Simulation summary

| Formula | Space group | Case | Theory | Remark | Result | experiment |
|---|---|---|---|---|---|---|
| Zr3Ta2Ge3 | P63/mcm | - | DFT (r2SCAN) | - | interband ε2 (0.5 eV) 49; interband ε2 (0.75 eV) 35; interband ε2 (1 eV) 24; interband ε2 (1.25 eV) 28; interband ε2 (1.5 eV) 27; interband ε2 (2 eV) 24 | - |
| IrIn3(111) surface | P42/mnm | outermost layer half a layer of In, subsurface In | DFT (r2SCAN) | - | outer atoms move out from slab middle (In) -0.05 Å | - |
| TlCu6S4 | I4/mmm | (103) surface, ending in S over Cu | DFT (r2SCAN) | - | outer atoms move out from slab middle (S) 0.07 Å | - |
| Fm-3m Pd(110) on P213 RuSi(110) | - | - | r2SCAN+rVV10 with HSE06 band edges | this method failed a lab check: a barrier's change between two metals on one substrate | electron barrier 0.40 eV; hole barrier 0.30 eV | - |
| Na3SF | Pnma | - | DFT (r2SCAN) | - | electron density of states mass 0.35 m_e; effective density of conduction states at 300 K 5.1e+18 per cm³; distance to the next conduction band 1.70 eV; hole mass 1.8 m_e; hole density of states mass 6.3 m_e; effective density of valence states at 300 K 4e+20 per cm³ | - |
| La2Hf2O7 (110)/BaMg2P2 (0001) interface | - | - | r2SCAN+rVV10 with HSE06 band edges | - | valence offset (film less substrate) -3.09 eV; conduction offset (film less substrate) 1.06 eV | - |
| Mg18In11 | Cm | - | DFT (r2SCAN) | - | plasma frequency 3.73 eV; rms Fermi velocity 5.80 ×10⁵ m/s; resistivity times mean free path 23.0 ×10⁻¹⁶ Ω m²; lowest plasma frequency 3.70 eV; highest plasma frequency 3.79 eV; resistivity times mean free path along best axis 22.4 ×10⁻¹⁶ Ω m² | - |
| barium disilicide | P4332 | - | MACE-MPA-0 (machine-learned potential) | without LO-TO splitting | highest zone-center phonon 300 cm-1 | BaSi2 (orthorhombic, Pnma): highest zone-centre phonon = 486 cm⁻¹ (film, Raman microscopy) |
| CdY2GaO | P4/mmm | - | HISS | - | density of states within about 0.2 eV of the Fermi level 0.364 states/eV per atom | - |
| Tl3BSe3 | P21/m | beryllium on the boron site (BeB) | r2SCAN+rVV10 with HSE06 band edges | - | transition level above valence band (0/-1) 0.01 eV; transition level below conduction band (0/-1) 1.22 eV | - |
| La2CoSi | R3m | - | r2SCAN+rVV10 | - | hydrostatic bulk modulus 23.4 GPa | - |
| Ba(OH)Br·2H2O | P4/nmm | - | r2SCAN+rVV10 | - | mean Bader basin volume (Ba) 25.2 Å³; mean Bader basin volume (O) 16.2 Å³; mean Bader basin volume (H) 1.8 Å³; mean Bader basin volume (Br) 37.2 Å³ | - |
| ZrMoCN | P-6 | - | optB88-vdW | - | density of states within about 0.4 eV of the Fermi level 0.467 states/eV per atom | - |
| MgMoN2 | P63/mmc | holes | r2SCAN+SOC | The undoped crystal's own electrons and holes change the coefficient by 10 μV/K or more up to 10¹⁸ per cm³ at 900 K, and the second set's often at heavier doping and lower temperature too. Those values hang on the gap, and on giving electrons and holes the same relaxation time. r2SCAN usually makes a gap too narrow. HSE06 gives these bands a gap of 1.24 eV | Seebeck coefficient at 300 K (doping 1e+18 per cm³) 401 μV/K; Seebeck coefficient at 300 K (doping 1e+19 per cm³) 211 μV/K; Seebeck coefficient at 300 K (doping 1e+20 per cm³) 72 μV/K | - |
| ferroelectric orthorhombic hafnium oxide | - | silicon on the oxygen site (SiO), Wyckoff site 4a, x = 0.13, y = 0.43, z = 0.36 | r2SCAN with HSE06 band edges | further charges may be stable | zero phonon line (electron capture at charge +3) 3.07 eV; relaxation energy (electron capture at charge +3) 1.05 eV; mean phonon energy (electron capture at charge +3) 54 meV; lower bound on the Huang Rhys factor (electron capture at charge +3) 19.3; classical barrier to nonradiative capture (electron capture at charge +3) 0.98 eV; emission peak if radiative (electron capture at charge +3) 2.03 eV | - |
| ThFe | Cmcm | - | DFT (r2SCAN) | - | density 10.48 g/cm³; energy above competing phases 127 meV/atom; cohesive energy 5.18 eV/atom; states at Fermi level 0.60 per eV per atom | - |
| CaB12C2 | Imma | - | DFT (r2SCAN) | - | electron effective mass 0.33 m_e | - |
| CaAg4Ga | F-43m | - | DFT (r2SCAN) | - | unscreened plasma energy of free electrons 5.35 eV; lowest plasmon 9.23 eV; plasmonic quality −ε1/ε2 at 633 nm 0.73; sunlight absorbed by an opaque piece 30 %; daylight through a 10 nm film 25 %; mean interband ε2 from 800 to 2500 nm 30 | - |
| LaPd2Al9 | I41/amd | - | DFT (r2SCAN) | - | volume 17.2 Å³/atom | - |
| Th2Mn12P7 | P-6 | - | DFT (r2SCAN) | - | nearest neighbours (Mn–P) 2.32 Å; nearest neighbours (Th–P) 2.96 Å | - |
| Zr4C2TeSe | P-6m2 | - | DFT (r2SCAN) | - | formation energy -1.22 eV/atom | - |
| niobium | Im-3m | - | revTPSS | - | longitudinal speed of sound 5.10 km/s; transverse speed of sound 1.97 km/s; Debye temperature 251 K | longitudinal speed of sound = 4.92 km/s (polycrystal, 293 K), transverse speed of sound = 2.076 km/s (298 K, quasi-isotropic), Debye temperature = 265 K (bcc) |
| YScAl4N6 | Pm | - | HSEsol | - | computed smallest direct gap 2.380 eV | - |
| MgPd5Au2 | Pbam | - | DFT (r2SCAN) | - | mean Bader basin volume (Mg) 5.4 Å³; mean Bader basin volume (Pd) 16.4 Å³; mean Bader basin volume (Au) 18.9 Å³ | - |